First-principles data

## LaPdIn₆ in #123
r²SCAN results
energy above the convex hull: 45 meV/atom
E_coh per atom: 3.25 eV per atom
D(EF): 0.30 per eV per atom
unenhanced Sommerfeld coefficient γ: 5.76 mJ/(mol K²)
density: 7.69 g/cm³

## BaSr₂Ga₂Ge₂ in #71
r²SCAN results
energy above the convex hull: 3 meV/atom
E_coh per atom: 3.41 eV per atom
D(EF): 0.27 per eV per atom
unenhanced Sommerfeld coefficient γ: 4.48 mJ/(mol K²)
density: 4.93 g/cm³

## Pd₃Pb with 1/5 substitution of Pb atoms by Sn
r²SCAN results
ΔV/V on formation from the elements: -11.2 %
ΔHf: -0.369 eV/atom
signed distance to the convex hull of competing phases (negative if stable): 0.00076 eV/atom

## MnFeGe₂ in #123, in the MnFeSi₂ lattice
PBEsol+DMFT results
Sommerfeld constant: 12.240 mJ/(mol K²)

## MgCu2-type CeOs₂
r²SCAN results
energy above the convex hull: 15 meV/atom
E_coh per atom: 6.96 eV per atom
D(EF): 0.90 per eV per atom
unenhanced Sommerfeld coefficient γ: 6.36 mJ/(mol K²)
density: 15.81 g/cm³
spin-orbit-corrected formation energy per atom: -0.252 eV per atom
expt.: Sommerfeld coefficient 24 mJ/(mol K²) (C15 (MgCu2 type), polycrystal, fit 6-14 K, low-temperature upturn disregarded, specific heat)

## Hf₂Mo in #63, uniaxial strain ∥ [010]: +1%
PBEsol+DMFT results
Sommerfeld constant: 8.757 mJ/(mol K²)

## Co₂NiTe₆ in #162, nanosheet, 2L
PBEsol+DMFT results
Sommerfeld constant: 9.252 mJ/(mol K²)

## FeCuSi in #63, under an applied pressure of 16 GPa
PBEsol+DMFT results
Sommerfeld constant: 10.233 mJ/(mol K²)

## LiCu2Ge in Fm-3m
PBEsol results
lowest optical phonon frequency at Γ (imaginary shown as negative): 127.2 1/cm
αV/3 (300 K): 20.81 ppm/K
Grüneisen parameter at 300 K: 2.112
molar heat capacity at constant pressure and 300 K: 94.48 J/(mol K)
entropy at 298.15 K: 128.68 J/(mol K)

## T′-phase La₂CuO₄
r²SCAN results
average atomic volume at 300 K: 14.56 A^3/atom
theoretical density at a temperature of 300 K: 6.61 g/cm³
static bulk modulus B0: 138 GPa
bulk modulus B at 0 K: 134 GPa
bulk modulus B at 300 K: 131 GPa
constant-pressure heat capacity at 300 K: 152.6 J/(mol K)
expt.: La2CuO4 (Cmce): volume 13.58 Å³/atom (diffraction), density 7.03 g/cm³ (single crystal, annealed in N2), bulk modulus 122 GPa (ceramic, corrected to zero porosity)

## Nb₄AlC₂P in #187
r²SCAN results
energy above the convex hull: 36 meV/atom
E_coh per atom: 6.72 eV per atom
D(EF): 0.38 per eV per atom
unenhanced Sommerfeld coefficient γ: 7.12 mJ/(mol K²)
density: 6.65 g/cm³

## bulk PtSn₂
r²SCAN results
ΔV/V on formation from the elements: -3.36 %
ΔHf: -151.17 kJ/mol
signed distance to the convex hull of competing phases (negative if stable): -6.78 kJ/mol

## RuAuCu₄ in #47
PBEsol+DMFT results
Sommerfeld constant: 11.880 mJ/(mol K²)

## BaRh2Sn2 in I4/mmm
PBEsol+DMFT results
Sommerfeld constant: 4.750 mJ/(mol K²)

## MgVN₂ in #166, (10-10) surface, t_film = 5.8 Å
PBEsol+DMFT results
Sommerfeld constant: 11.168 mJ/(mol K²)

## Ag2GeS3 in Cmc21
r2SCAN+rVV10, harmonic, at constant volume results
r²SCAN-calculated harmonic lattice heat capacity Cv at 298 K: 137.4 J/(mol K)